| Crystal | Space group | Case | measured | Method | Remark | Result |
|---|---|---|---|---|---|---|
| Cu6Zn5Al | Cmmm, No. 65 | - | - | DFT (r2SCAN) | - | real permittivity ε′ at 633 nm -9.8; imaginary permittivity ε″ at 633 nm 2.2 |
| RbIn2CrF6 | Pnnm, No. 58 | - | - | r2SCAN+U | - | n(Rb 4p) per atom summed over filled states 5.9; centroid of the occupied Rb 4p PDOS (E_VBM = 0) -9.79 eV; n(In 5s) per atom summed over filled states 1.7; centroid of the occupied In 5s PDOS (E_VBM = 0) -1.40 eV; n(In 5p) per atom summed over filled states 0.6; centroid of the occupied In 5p PDOS (E_VBM = 0) -3.12 eV |
| spinel ZnGa2O4 | Fd-3m | - | a = 8.323 Å (spinel) | revPBE | - | a-axis lattice constant 8.506 Å |
| Sr3Pd7B2 | R-3m, No. 166 | - | - | DFT (r2SCAN) | - | V/N 17.6 A^3/atom |
| Rb3Bi2Cl9 | P321, No. 150 | - | - | r2SCAN+rVV10 | - | n(Rb 4p) per atom summed over filled states 6.0; centroid of the occupied Rb 4p PDOS (E_VBM = 0) -9.68 eV; n(Bi 6s) per atom summed over filled states 2.0; centroid of the occupied Bi 6s PDOS (E_VBM = 0) -9.10 eV; n(Bi 6p) per atom summed over filled states 1.9; n(Cl 3p) per atom summed over filled states 5.5 |
| CaAu8Al4 | C2/m, No. 12 | Si_Al, 1 in 8 | - | r2SCAN+D3(BJ)-ATM | - | ΔE_sub 1.25 eV |
| CaMn4O8 | P21/c | - | - | r2SCAN+U | - | bulk modulus 123 GPa |
| wurtzite InAs | - | Se_In, 1 in 18 | - | vdW-DF2 | doubtful: the moment doesn't fit the electron count, so bands are partly filled on this k-mesh | total spin magnetic moment of the cell 0.709 μ_B; maximum site-projected spin moment 0.139 μ_B |
| NiAs-type IrSn | - | - | - | PBEsol + spin-orbit coupling | - | resistivity ρ at 300 K 13.0 micro-ohm cm |
| fluorite-type PtSn2 | Fm-3m | - | - | DFT (r2SCAN) | - | absorption cross section per unit volume of a small sphere in water from 400 to 700 nm 12 μm²/μm³; absorption cross section per unit volume of a small sphere in water from 700 to 1350 nm 6.0 μm²/μm³ |
| Ni3Sn4 | C2/m, No. 12 | +2.4% shear strain between [010] and [100] | - | PET-OMat-S (machine-learned potential) | - | min. optical phonon freq. at Γ (imag. as negative) 93.83 1/cm |
| TaSn2S2Se4 | Cm | - | - | rVV10 | without LO-TO splitting | highest-frequency Γ mode without LO–TO splitting 346 1/cm |
| alpha-AlF3 | - | Ge_Al | - | r2SCAN with HSE06 band edges | further charges may be stable | trap level Et − Ev (+1/−1) 6.54 eV; trap depth Ec − Et (+1/−1) 3.97 eV |
| CdSnO3 | Pnma | - | optical gap 3.0 eV (at an unstated temperature) | hybrid DFT (HSE06) | - | computed Eg 2.57 eV |
| MnZrTe4 | P2/m, No. 10 | - | - | r2SCAN+rVV10 | - | abs(m_spin) on Mn (SOC) 3.76 μ_B; net spin moment with SOC 3.30 μB per formula unit |
| CsHg2VBr8 | P-1, No. 2 | - | - | r2SCAN+rVV10 | - | spacing between the uppermost valence band and the next one of like spin 0.10 eV |
| La3InO6 | Cmc21, No. 36 | free carriers (electrons) | - | r2SCAN + spin-orbit coupling | - | maximum PF/τ at 300 K 3.0 ×10¹⁰ W/(m K² s); maximum PF/τ at 600 K 8.1 ×10¹⁰ W/(m K² s); maximum PF/τ at 900 K 14 ×10¹⁰ W/(m K² s) |
| L12 Ni3Fe | - | -2% uniaxial strain along [110] | - | DFT (r2SCAN) | - | min. optical phonon freq. at Γ (imag. as negative) 213.3 1/cm |
| Bi2InS4F | C2/m, No. 12 | - | - | r2SCAN+rVV10 | - | V/N 21.4 A^3/atom |
| SrBe2(PO4)2 | P21/c | - | - | r2SCAN shifted to the HSE06 gap | - | refractive index extrapolated to infinite wavelength 1.59; ion-clamped dielectric constant 2.52; refractive index n (λ = 589 nm) 1.60; birefringence in the long-wavelength limit 0.008; double refraction for 589 nm light 0.009; νd 90 |
| Sr3FeMoO7 | I4mm, No. 107 | - | - | r2SCAN+U and PBEsol+U | - | static dielectric constant κ 74.4 |
| CsLiNpBr6 | P-31c, No. 163 | - | - | r2SCAN+rVV10 | - | Li–Br nearest-neighbor distance 2.74 Å; Np–Br nearest-neighbor distance 2.77 Å; Cs–Br nearest-neighbor distance 3.56 Å |
| AlSnP14 | Pnma, No. 62 | - | - | DFT (r2SCAN) | - | DOS at EF 0.26 per eV per atom |
| wurtzite ZnO | P63mc | electrons | - | HSE06 + spin-orbit coupling | - | S at carrier concentration 1e+18 cm⁻³ and T = 900 K -461 μV K⁻¹; S at carrier concentration 1e+19 cm⁻³ and T = 900 K -267 μV K⁻¹; S at carrier concentration 1e+20 cm⁻³ and T = 900 K -104 μV K⁻¹ |